Calculated properties

| crystal | symmetry | case | theory | remark | result | experimental value |
|---|---|---|---|---|---|---|
| a-Sn15As22Sb27Te36 | - | - | r2SCAN+rVV10 | a learned potential made the glass | vibrational entropy at room temperature 5.75 k_B per atom; zero point energy EZP 19.0 meV atom⁻¹ | - |
| PbTi2Zr2P | I4mm | - | PBEsol+DMFT | - | Sommerfeld coefficient 14.682 mJ/(mol K²) | - |
| Al3AuRu2 | Cmmm | - | PBEsol+DMFT | - | Sommerfeld coefficient 2.730 mJ/(mol K²) | - |
| Ti3CaO7 | Pnma | - | r2SCAN, harmonic | - | ω_upper/ω_lower of the lowest phonon gap (r2SCAN, 1 if none) 1.2; E_ZPE (r2SCAN) 73.2 meV atom⁻¹; r²SCAN-calculated S_vib at 298 K 198 J/(mol K) | - |
| Y2Fe2Rh2IrB4 | Fmmm | - | DFT-r2SCAN | - | hull distance 60 meV atom⁻¹; atomisation energy per atom 6.09 eV/atom; density of states at the Fermi energy 0.36 per eV per atom; band-structure Sommerfeld coefficient γ_band 9.2 mJ/(mol K²); volumetric mass density 8.32 g/cm³; DFT+SOC formation energy -0.601 eV/atom | - |
| Ni3Co3V | P6_3/m | (0001) facet, film thickness 10.0 Å | PBEsol+DMFT | - | Sommerfeld coefficient 91.21 mJ/(mol K²) | - |
| Os6La4O19 | I23 | - | DFT-r2SCAN | - | hull distance 0.0 meV atom⁻¹; atomisation energy per atom 6.18 eV/atom; density of states at the Fermi energy 0.03 per eV per atom; band-structure Sommerfeld coefficient γ_band 2.0 mJ/(mol K²); volumetric mass density 8.97 g/cm³; DFT+SOC formation energy -2.101 eV/atom | - |
| GaInCu2O4 | P2/m | - | DFT-r2SCAN | - | mean coefficient of linear thermal expansion at room temperature 5.144 ppm/°C; Grüneisen constant γ at room temperature 0.854; heat capacity at constant pressure (300 K) 158.08 J/(mol K); S at 298.15 K 179.44 J/(mol K) | - |
| GaZnNi4N2 | P-6m2 | - | PBEsol+DMFT | - | Sommerfeld coefficient 21.312 mJ/(mol K²) | - |
| PdTa2 | I4/mcm | - | PBEsol+DMFT | - | Sommerfeld coefficient 8.115 mJ/(mol K²) | - |
| L12 Pd3Y | - | - | DFT-r2SCAN | - | electron-phonon interaction constant λel-ph 0.11; proportion of the total e-ph coupling strength λ carried by the three lowest-lying branches 34 %; SC transition temperature (Tc) 0.00 K; superconducting Tc from anisotropic theory 0.00 K; phonon-enhanced Sommerfeld coefficient 2.8 mJ/(K² mol of formula units); total density of states at EF (spin up + spin down) 0.27 per eV per atom | Sommerfeld coefficient = 3.48 mJ/(mol K²) (polycrystal, low-temperature specific heat) |
| BiSn2Mg8 | C2/m | - | DFT-r2SCAN | - | hull distance 118 meV atom⁻¹; atomisation energy per atom 2.14 eV/atom; density of states at the Fermi energy 0.29 per eV per atom; band-structure Sommerfeld coefficient γ_band 7.6 mJ/(mol K²); volumetric mass density 4.08 g/cm³; DFT+SOC formation energy -0.090 eV/atom | - |
| HoCuP2 | P4/nmm | - | DFT-r2SCAN | - | hull distance 22 meV atom⁻¹; density of states at the Fermi energy 0.21 per eV per atom; band-structure Sommerfeld coefficient γ_band 1.96 mJ/(mol K²); volumetric mass density 7.28 g/cm³ | - |
| Mo3Pb | Pm-3n | - | DFT-PBEsol | - | lowest Γ-point phonon frequency excluding acoustic modes (imaginary reported as negative) 72.10 cm-1; mean coefficient of linear thermal expansion at room temperature 7.333 ppm/°C; Grüneisen constant γ at room temperature 2.061; heat capacity at constant pressure (300 K) 97.52 J/(mol K); S at 298.15 K 134.72 J/(mol K) | - |
| PdPtTe3S | P3m1 | - | PBEsol+DMFT | - | Sommerfeld coefficient 7.638 mJ/(mol K²) | - |
| 6H-MgRbCl3 | P6_3/mmc | - | r2SCAN+rVV10 | - | phonon entropy Sph(50 K) 30.5 J/(mol K); phonon entropy Sph(100 K) 76.5 J/(mol K); phonon entropy Sph(200 K) 145.0 J/(mol K); phonon entropy Sph(298 K) 190.5 J/(mol K); phonon entropy Sph(600 K) 275.0 J/(mol K); phonon entropy Sph(1000 K) 338.0 J/(mol K) | - |
| La4IrPd | C2/c | - | DFT-r2SCAN | - | hull distance 58 meV atom⁻¹; atomisation energy per atom 5.07 eV/atom; density of states at the Fermi energy 1.05 per eV per atom; band-structure Sommerfeld coefficient γ_band 14.76 mJ/(mol K²); volumetric mass density 7.38 g/cm³; DFT+SOC formation energy -0.573 eV/atom | - |
| VTiN | P3m1 | - | PBEsol+DMFT | - | Sommerfeld coefficient 2.844 mJ/(mol K²) | - |
| TiPtCuAu | I-4m2 | - | DFT-r2SCAN | - | hull distance 82 meV atom⁻¹; atomisation energy per atom 4.93 eV/atom; density of states at the Fermi energy 0.40 per eV per atom; band-structure Sommerfeld coefficient γ_band 3.76 mJ/(mol K²); volumetric mass density 14.14 g/cm³; DFT+SOC formation energy -0.526 eV/atom | - |
| InNiBa | P6_3/mmc | - | PBEsol+DMFT | - | Sommerfeld coefficient 6.702 mJ/(mol K²) | - |
| CuSrSi | P6_3/mmc | - | DFT-r2SCAN | - | hull distance 31 meV atom⁻¹; atomisation energy per atom 3.84 eV/atom; density of states at the Fermi energy 0.61 per eV per atom; band-structure Sommerfeld coefficient γ_band 4.32 mJ/(mol K²); volumetric mass density 4.39 g/cm³ | - |
| Zn3WO6 | R3 | - | PET-MAD, harmonic, at constant volume, on a structure that the potential relaxed and DFT didn't | - | constant-volume heat capacity CV at 298 K (MLIP, harmonic approximation) 196 J/(mol K) | - |
| Co4Ni | Immm | +1.6% biaxial strain in the (100) plane, other dimensions held | PBEsol+DMFT | - | Sommerfeld coefficient 92.00 mJ/(mol K²) | - |
| Pt4PdSr2As3 | P-4m2 | - | DFT-r2SCAN | - | hull distance 103 meV atom⁻¹; atomisation energy per atom 4.66 eV/atom; density of states at the Fermi energy 0.46 per eV per atom; band-structure Sommerfeld coefficient γ_band 10.8 mJ/(mol K²); volumetric mass density 10.75 g/cm³; DFT+SOC formation energy -0.732 eV/atom | - |
| CuNb2Sb3 | P-4m2 | - | PBEsol+DMFT | - | Sommerfeld coefficient 10.002 mJ/(mol K²) | - |
| BiIn2 | I4/mmm | - | r2SCAN+rVV10 | - | hull distance 85 meV atom⁻¹; atomisation energy per atom 2.56 eV/atom; density of states at the Fermi energy 0.49 per eV per atom; band-structure Sommerfeld coefficient γ_band 3.45 mJ/(mol K²); volumetric mass density 8.66 g/cm³; DFT+SOC formation energy 0.055 eV/atom | BiIn2 (P63/mmc): Sommerfeld coefficient = 10.62 mJ/(mol K²) (at a low temperature, by relaxation calorimetry, on a polycrystal) |
| HfScN2 | P4/mmm | - | DFT-r2SCAN | - | hull distance 0.0 meV atom⁻¹; atomisation energy per atom 7.10 eV/atom; density of states at the Fermi energy 0.21 per eV per atom; band-structure Sommerfeld coefficient γ_band 1.96 mJ/(mol K²); volumetric mass density 9.14 g/cm³; DFT+SOC formation energy -2.110 eV/atom | - |
| V2Se3 | R-3c | - | PBEsol+DMFT | - | Sommerfeld coefficient 27.650 mJ/(mol K²) | - |
| Mg8Ir2Au | C2/m | - | DFT-r2SCAN | - | hull distance 34 meV atom⁻¹; atomisation energy per atom 3.21 eV/atom; density of states at the Fermi energy 0.34 per eV per atom; band-structure Sommerfeld coefficient γ_band 8.8 mJ/(mol K²); volumetric mass density 6.48 g/cm³; DFT+SOC formation energy -0.353 eV/atom | - |
| Hf3TiN4 | Pmmm | - | PBEsol+DMFT | - | Sommerfeld coefficient 7.456 mJ/(mol K²) | - |
| GaInAuTi | Pmmm | - | PBEsol+DMFT | - | Sommerfeld coefficient 5.708 mJ/(mol K²) | - |
| a-(TiO2)0.51(BaO)0.49 | - | - | r2SCAN+rVV10 | a learned potential made the glass | vibrational entropy at room temperature 2.89 k_B per atom; zero point energy EZP 61.6 meV atom⁻¹ | - |